DFT results

Task: estimate the PET-OMat, harmonic (on a structure that the potential relaxed and DFT didn't) result for H$_3$LaNi$_5$ (space group P6mm) (element: H).
Answer: edge ratio ν$_{high}$/ν$_{low}$ of the lowest-lying vibrational band gap predicted by an ML potential (1 for a gapless spectrum) 1.31, MLIP zero-point energy E$_{ZPE}$ 84.4 meV atom⁻¹, vibrational entropy at 298 K from a machine-learning potential 237.6 J/(mol K), harmonic phonon heat capacity at 298 K calculated with a machine-learned potential 162.9 J/(mol K), H-projected average phonon frequency ⟨ω⟩ (ML potential) 1061 cm^-1 and MLIP-predicted per-axis RMS thermal displacement of H atoms at 298 K 0.199 Å

Task: estimate the PET-OMAD-S (machine-learned potential) result for zircon-type ScAsO4 (space group I41/amd).
Answer: lowest optical phonon frequency at Γ (imaginary shown as negative) 96.66 cm^-1, average linear thermal expansion coefficient at 300 K 4.931 10⁻⁶/K, macroscopic Grüneisen parameter at 300 K 0.815, heat capacity at 300 K under constant pressure 110.28 J/(mol K) and standard entropy at 298.15 K 107.10 J/(mol K)

Task: estimate the PET-OMat, quasi-harmonic to first order, at constant pressure (on a structure that the potential relaxed and DFT didn't) result for LaOPTc (space group P4/nmm).
Answer: C$_p$ at 300 K (MLIP) 90.0 J/(mol K)

Task: estimate the DFT (PBEsol) result for half-Heusler GePtTi (under an applied pressure of 6 GPa).
Answer: lowest optical phonon frequency at Γ (imaginary shown as negative) 212.1 cm^-1, average linear thermal expansion coefficient at 300 K 5.859 10⁻⁶/K, macroscopic Grüneisen parameter at 300 K 1.514, heat capacity at 300 K under constant pressure 69.15 J/(mol K) and standard entropy at 298.15 K 87.51 J/(mol K)

Task: estimate the DFT (PBEsol) result for wurtzite zinc sulfide (ZnS) (under an applied pressure of 5 GPa).
Answer: lowest optical phonon frequency at Γ (imaginary shown as negative) 63.20 cm^-1, average linear thermal expansion coefficient at 300 K 3.713 10⁻⁶/K, linear thermal expansion coefficient perpendicular to the c axis at 300 K 3.943 10⁻⁶/K, linear thermal expansion coefficient parallel to the c axis at 300 K 3.254 10⁻⁶/K, macroscopic Grüneisen parameter at 300 K 0.551 and heat capacity at 300 K under constant pressure 44.32 J/(mol K)
Experimentally, ZnS (phase not stated) at ambient pressure has a Grüneisen parameter of 0.63 (298 K) and a heat capacity of 45.6 J/(mol K). Experimentally, ZnS (wurtzite 2H, P63mc) at ambient pressure has a linear thermal expansion coefficient of 6.2 10⁻⁶/K (298 K, average coefficient).

Q: What does PET-OMAD, harmonic (on a structure that the potential relaxed and DFT didn't) give for Cu$_3$RbSe$_2$ (space group P$\bar{3}$m1) (element: Cu)?
A: The edge ratio ν$_{high}$/ν$_{low}$ of the lowest-lying vibrational band gap predicted by an ML potential (1 for a gapless spectrum) is 1.18, the MLIP zero-point energy E$_{ZPE}$ is 23.6 meV atom⁻¹, the vibrational entropy at 298 K from a machine-learning potential is 263.4 J/(mol K), the harmonic phonon heat capacity at 298 K calculated with a machine-learned potential is 143.4 J/(mol K), the Cu-projected average phonon frequency ⟨ω⟩ (ML potential) is 135 cm^-1 and the MLIP-predicted per-axis RMS thermal displacement of Cu atoms at 298 K is 0.164 Å.

Q: What does DFT (PBEsol) give for Al (space group Fm-3m)?
A: The average linear thermal expansion coefficient at 300 K is 19.02 10⁻⁶/K, the macroscopic Grüneisen parameter at 300 K is 2.021, the heat capacity at 300 K under constant pressure is 23.80 J/(mol K) and the standard entropy at 298.15 K is 26.62 J/(mol K).
Measurements on Al (Fm-3m) find a linear thermal expansion coefficient of 25 10⁻⁶/K, a Grüneisen parameter of 2.17 (293 K, from expansion), a heat capacity of 24.2 J/(mol K) (fcc, 273 to 373 K) and a standard entropy of 28.3 J/(mol K) (298.15 K, evaluated compilation).

Task: estimate the DFT (PBEsol) result for ordered AgAl$_{0.5}$In$_{0.5}$Te$_2$ (space group I$\bar{4}$).
Answer: average linear thermal expansion coefficient at 300 K 5.641 10⁻⁶/K, macroscopic Grüneisen parameter at 300 K 0.628, heat capacity at 300 K under constant pressure 96.20 J/(mol K) and standard entropy at 298.15 K 178.08 J/(mol K)

Q: What does a learned potential, harmonic, at constant volume, on a structure that the potential relaxed and DFT didn't give for NaPPt (space group P2$_1$3) (element: P)?
A: The harmonic phonon heat capacity at 298 K calculated with a machine-learned potential is 68.4 J/(mol K).

Q: What does PET-OMAD-S (machine-learned potential) give for wulfenite (lead molybdate) (PbMoO4) (space group I4$_1$/a)?
A: The average linear thermal expansion coefficient at 300 K is 16.29 10⁻⁶/K, the macroscopic Grüneisen parameter at 300 K is 1.510, the heat capacity at 300 K under constant pressure is 121.50 J/(mol K) and the standard entropy at 298.15 K is 162.90 J/(mol K).
Measurements on it find a linear thermal expansion coefficient of 18.7 10⁻⁶/K (powder, 298 to 1173 K, high-temperature X-ray diffraction), a Grüneisen parameter of 1.393 (298 K, Hill average from single-crystal elastic constants, ultrasonic pulse), a heat capacity of 119.7 J/(mol K) (298.15 K) and a standard entropy of 39.7 cal/(mol K) (298 K).

Q: What does a learned potential, quasi-harmonic to first order, at constant pressure, on a structure that the potential relaxed and DFT didn't give for GaPd$_3$ (space group I4/mcm)?
A: The C$_p$ at 300 K (MLIP) is 97.6 J/(mol K).

Task: estimate the DFT-LDA result for NaCl-type potassium bromide (KBr).
Answer: average linear thermal expansion coefficient at 300 K 31.69 10⁻⁶/K, macroscopic Grüneisen parameter at 300 K 1.549, heat capacity at 300 K under constant pressure 51.00 J/(mol K) and standard entropy at 298.15 K 91.36 J/(mol K)
Measurements on it find a linear thermal expansion coefficient of 42 10⁻⁶/K (rock-salt), a Grüneisen parameter of 1.49 (high-temperature limit, thermal expansion data), a heat capacity of 52.36 J/(mol K) (rocksalt) and a standard entropy of 95.9 J/(mol K) (cubic, 298 K).

Task: estimate the harmonic phonons (r2SCAN, with PBE+U's Born charges) result for VO (vanadium monoxide) (space group P6$_3$/mmc).
Answer: harmonic phonon specific heat C$_{ph}$ at 298 K using the r2SCAN functional 38.6 J/(mol K)
In the lab, VO (Fm-3m) shows a heat capacity of 45.4 J/(mol K) (298 K).

Task: estimate the PET-OMAD-S (machine-learned potential) result for MgO (space group Fm-3m).
Answer: average linear thermal expansion coefficient at 300 K 11.02 10⁻⁶/K, macroscopic Grüneisen parameter at 300 K 1.615, heat capacity at 300 K under constant pressure 37.94 J/(mol K) and standard entropy at 298.15 K 27.70 J/(mol K)
As measured, it has a linear thermal expansion coefficient of 13.5 10⁻⁶/K (approximate), a Grüneisen parameter of 1.54 (NaCl structure, from thermal data), a heat capacity of 37.2 J/(mol K) (298 K, microcrystal) and a standard entropy of 26.94 J/(mol K) (298.15 K).

Q: What does PET-OMAD-S (machine-learned potential) give for Fe$_4$NbSb$_4$V$_3$ (space group P$\bar{4}$3m)?
A: The average linear thermal expansion coefficient at 300 K is 7.403 10⁻⁶/K, the macroscopic Grüneisen parameter at 300 K is 1.524, the heat capacity at 300 K under constant pressure is 276.4 J/(mol K) and the standard entropy at 298.15 K is 340.6 J/(mol K).

Q: What does PET-OMat, quasi-harmonic to first order, at constant pressure (on a structure that the potential relaxed and DFT didn't) give for F$_6$Li$_2$U (space group P321)?
A: The C$_p$ at 300 K (MLIP) is 209.7 J/(mol K).

Q: What does PET-OMAD-S (machine-learned potential) give for SbTa$_3$ (space group Pm$\bar{3}$n)?
A: The average linear thermal expansion coefficient at 300 K is 7.798 10⁻⁶/K, the macroscopic Grüneisen parameter at 300 K is 1.983, the heat capacity at 300 K under constant pressure is 97.28 J/(mol K) and the standard entropy at 298.15 K is 148.60 J/(mol K).

Task: estimate the PET-OMAD-S (machine-learned potential) result for ReSi (rhenium monosilicide) (space group P2$_1$3).
Answer: lowest optical phonon frequency at Γ (imaginary shown as negative) 100.7 cm^-1, average linear thermal expansion coefficient at 300 K 6.491 10⁻⁶/K, macroscopic Grüneisen parameter at 300 K 1.750, heat capacity at 300 K under constant pressure 44.58 J/(mol K) and standard entropy at 298.15 K 55.00 J/(mol K)

Task: estimate the PET-OMAD, harmonic, at constant volume, on a structure that the potential relaxed and DFT didn't result for Ti4SnC3 (space group R-3m).
Answer: harmonic phonon heat capacity at 298 K calculated with a machine-learned potential 149.6 J/(mol K)

Q: What does a learned potential, quasi-harmonic to first order, at constant pressure, on a structure that the potential relaxed and DFT didn't give for B$_2$BeC$_2$ (space group Pmc2$_1$)?
A: The C$_p$ at 300 K (MLIP) is 56.0 J/(mol K).

Q: What does r2SCAN, quasi-harmonic to first order, at constant pressure give for ThSe$_2$ (thorium diselenide) (space group Fm$\bar{3}$m)?
A: The constant-pressure heat capacity C$_p$ at 300 K computed with the r2SCAN functional is 73.8 J/(mol K).

Task: estimate the PET-OMAD-S (machine-learned potential) result for AuMg$_2$Rh (space group P4/mmm).
Answer: average linear thermal expansion coefficient at 300 K 15.37 10⁻⁶/K, macroscopic Grüneisen parameter at 300 K 2.043, heat capacity at 300 K under constant pressure 94.76 J/(mol K) and standard entropy at 298.15 K 130.60 J/(mol K)

Task: estimate the r2SCAN, harmonic, at constant volume result for PdBi (space group P63/mmc).
Answer: harmonic phonon specific heat C$_{ph}$ at 298 K using the r2SCAN functional 49.0 J/(mol K)

Task: estimate the PET-OMAD-S (machine-learned potential) result for sulvanite-type copper tantalum telluride (Cu3TaTe4).
Answer: lowest optical phonon frequency at Γ (imaginary shown as negative) 52.89 cm^-1, average linear thermal expansion coefficient at 300 K 12.97 10⁻⁶/K, macroscopic Grüneisen parameter at 300 K 0.810, heat capacity at 300 K under constant pressure 193.84 J/(mol K) and standard entropy at 298.15 K 327.04 J/(mol K)

Q: What does PET-OMAD-S (machine-learned potential) give for rock-salt calcium sulfide (CaS) (under an applied pressure of 3 GPa)?
A: The average linear thermal expansion coefficient at 300 K is 13.25 10⁻⁶/K, the macroscopic Grüneisen parameter at 300 K is 1.582, the heat capacity at 300 K under constant pressure is 46.42 J/(mol K) and the standard entropy at 298.15 K is 53.70 J/(mol K).
In experiments on CaS (Fm-3m) at ambient pressure, the heat capacity is 47.4 J/(mol K) (single crystal, 298 K) and the standard entropy is 13.5 cal/(mol K) (crystalline solid, 298.15 K, low-temperature calorimetry). In experiments on CaS (rock salt, Fm-3m) at ambient pressure, the linear thermal expansion coefficient is 17 10⁻⁶/K (298 K).

Task: estimate the PBEsol, harmonic result for LaPtSb (space group P6$_3$mc) (element: Sb).
Answer: PBEsol first phonon gap edge ratio (upper/lower, 1 if gapless) 1.18, E$_{ZPE}$ from PBEsol phonons 19.5 meV atom⁻¹, vibrational contribution to the entropy at T = 298 K from DFT-PBEsol 136.2 J/(mol K), average Sb vibrational frequency (PBEsol) 135 cm^-1, antimony mean force constant ⟨F⟩ calculated with PBEsol 154 N/m and single-axis r.m.s. vibration amplitude of antimony at 0 K calculated with the PBEsol functional 0.0374 Å

Q: What does PBEsol, quasi-harmonic to first order, at constant pressure, with the electrons' part, if any give for BaTa$_2$O$_6$ (barium metatantalate) (space group P$\bar{3}$1m)?
A: The PBEsol specific heat at constant pressure at 300 K is 173.7 J/(mol K).

Task: estimate the PBEsol, harmonic result for CsI (space group Fm-3m) (element: Cs).
Answer: PBEsol first phonon gap edge ratio (upper/lower, 1 if gapless) 1, E$_{ZPE}$ from PBEsol phonons 8.9 meV atom⁻¹, vibrational contribution to the entropy at T = 298 K from DFT-PBEsol 126.8 J/(mol K), harmonic C$_v$(298 K) from PBEsol 49.6 J/(mol K), average Cs vibrational frequency (PBEsol) 48 cm^-1 and single-axis r.m.s. vibration amplitude of cesium at 298 K calculated with the PBEsol functional 0.211 Å
In the lab, CsI (Pm-3m) shows a standard entropy of 123.1 J/(mol K) (298 K) and a heat capacity of 51.87 J/(mol K) (298 K).

Task: estimate the PBEsol, quasi-harmonic to first order, at constant pressure result for β′-AgZn (space group Pm-3m).
Answer: PBEsol specific heat at constant pressure at 300 K 51.4 J/(mol K)

Task: estimate the PET-OMAD-S (machine-learned potential) result for LiTlGe (space group F-43m).
Answer: lowest optical phonon frequency at Γ (imaginary shown as negative) 146.5 cm^-1, average linear thermal expansion coefficient at 300 K 23.30 10⁻⁶/K, macroscopic Grüneisen parameter at 300 K 1.635, heat capacity at 300 K under constant pressure 73.56 J/(mol K) and standard entropy at 298.15 K 118.80 J/(mol K)

Task: estimate the PET-OMAD-S (machine-learned potential) result for marcasite-type iron diphosphide (FeP2) (space group Pnnm).
Answer: lowest optical phonon frequency at Γ (imaginary shown as negative) 186.8 cm^-1, average linear thermal expansion coefficient at 300 K 5.565 10⁻⁶/K, macroscopic Grüneisen parameter at 300 K 1.091, heat capacity at 300 K under constant pressure 61.29 J/(mol K) and standard entropy at 298.15 K 53.40 J/(mol K)

Task: estimate the DFT (PBEsol) result for chalcopyrite silver indium telluride (AgInTe2).
Answer: lowest optical phonon frequency at Γ (imaginary shown as negative) 30.61 cm^-1, average linear thermal expansion coefficient at 300 K 5.145 10⁻⁶/K, macroscopic Grüneisen parameter at 300 K 0.562, heat capacity at 300 K under constant pressure 97.56 J/(mol K) and standard entropy at 298.15 K 189.44 J/(mol K)
As measured, AgInTe2 (I-42d) has a linear thermal expansion coefficient of 4.3 10⁻⁶/K (chalcopyrite, polycrystal).